Experiments find that C6H9P2O6N2Br (P-1, 52 atoms per cell, 100 K, diffraction) has a conventional cell volume of 571.5 Å³.
Experiments find that BaSn (Cmcm, 8 atoms per cell) has a conventional cell volume of 308.3 Å³.
Experiments find that BaH8C6O10S2 (P-1, Z = 2, 193 K, diffraction) has a conventional cell volume of 578.5 Å³.
Experiments find that YBe13 (Fm-3c, Z = 8) has a conventional cell volume of 1074 Å³.
Experiment gives CuSiH8O4F6 (P21/c, 40 atoms per cell, 296 K, diffraction) a conventional cell volume of 354.6 Å³.
Experiment gives Cs2IrF6 (hexagonal, P-3m1, 9 atoms per cell, X-ray powder diffraction) a conventional cell volume of 168.6 Å³.
Experiment gives BaSi2PbO6 (Cmcm, Z = 4, 296 K, diffraction) a conventional cell volume of 620.2 Å³.
Experiments find that Sb2Te3 (R-3m, hexagonal axes, Z = 3, 295 K, synchrotron powder diffraction) has a conventional cell volume of 480.8 Å³.